Simulation summary

PBEsol run on zinc-blende AlP in F4̄3m, #216, ε = +2% along [001], all other strain components zero finished: average nearest-neighbor distance = 2.385 Å, shortest Al–neighbor distance in the first coordination shell = 2.385 Å, d_max from Al to its first coordination shell = 2.385 Å
PBE+D3(BJ) run on hexagonal H₂CdO₂, ε_biax = -2.4% in the (0001) plane finished: cell volume per atom = 9.8 Å^3/atom [expt.: unstrained H2CdO2 (Cm): volume 9.85 Å³/atom (diffraction)]
MACE-MPA-0 (machine-learned potential) run on tetragonal titanium vanadium boride TiVB₂ in P4/mmm, #123 finished: stiffness matrix element C44 = 97.39 GPa, ν (Hill average) = 0.249, polycrystalline longitudinal sound velocity = 9.561 km/s, isotropic aggregate VS = 5.527 km/s, Debye temperature ΘD from the average sound velocity = 830.0 K
r2SCAN run on L10 VIr in P4/mmm, #123 finished: bulk modulus B = 275 GPa
HSE06@PBE run on rutile SnO₂, ε_biax = +3% in the (001) plane finished: theoretical band-gap energy = 2.44 eV [expt.: SnO2 (P42/mnm): band gap 3.7 eV (n-type)]
r2SCAN0 run on orthorhombic CsBePO₄ in Pnma, #62 finished: theoretical minimum direct band gap = 8.29 eV, mass density = 4.02 g/cm3, formation energy ΔEcp relative to the most competing phases = -90 meV/atom
Boltzmann equation in r2SCAN run on tetragonal scandium tantalum oxide ScTaO₄ in I4̄m2, #119, temperature: 300 finished: directionally averaged lattice thermal conductivity κL at 300 K from the r2SCAN phonon BTE = 12.51 W/m-K
PBE run on tetragonal La₂MgPd₂ intermetallic in P4/mbm, #127 finished: magnetic moment per atom = 0.00 Bohr magnetons per atom
r2SCAN run on rhombohedral manganese zinc antimonide MnZnSb in R3m, #160 finished: mass density = 6.56 g/cm3, cohesion energy = 2.47 eV atom⁻¹, Fermi-level density of states = 0.297 per eV per atom [expt.: MnZnSb (ZrSiSe type, P4/nmm): density 7.11 g/cm³ (refined occupancies Mn 0.889, Zn 0.942, X-ray diffraction)]
r2SCAN run on RhGe3BP4 in P1 finished: magnetic moment per atom = 0.00 Bohr magnetons per atom
anisotropic Eliashberg theory in PBEsol run on trigonal titanium niobium lead carbide Ti₃NbPb₂C₂ in P3m1, #156 finished: superconducting critical temperature Tc (anisotropic Migdal–Eliashberg) = 3.5 K
LDA run on calcite-type CdCO₃ finished: theoretical band-gap energy = 2.82 eV
r2SCAN+rVV10 run on tetragonal barium molybdenum oxide BaMo₂O₇ in I4/mmm, #139 finished: ΔEf = -2.34 eV atom⁻¹
r2SCAN run on Ca2PdTiO6 in R3 finished: mass density = 4.44 g/cm3, formation energy ΔEcp relative to the most competing phases = 82 meV/atom, cohesion energy = 5.49 eV atom⁻¹
spin-polarised G₀W₀@HSE06 run on RuV(BO3)2 in R-3, start: HSE06 finished: E(lowest unoccupied d) − E_CBM (G₀W₀/HSE06) = 0.00 eV
r2SCAN+rVV10 run on tetragonal magnesium hafnium nitride MgHfN₂ in I4₁/amd, #141 finished: hole effective mass in the heaviest direction = 0.71 m0, separation ΔE between the top valence band and the next lower band at the hole band edge = 0.00 eV, smallest splitting between the lowest and next conduction bands near the conduction band minimum = 2.07 eV, smallest energy separation to the next band among states near the valence band maximum = 0.00 eV, electron DOS effective mass m*_DOS (limited) = 0.37 m0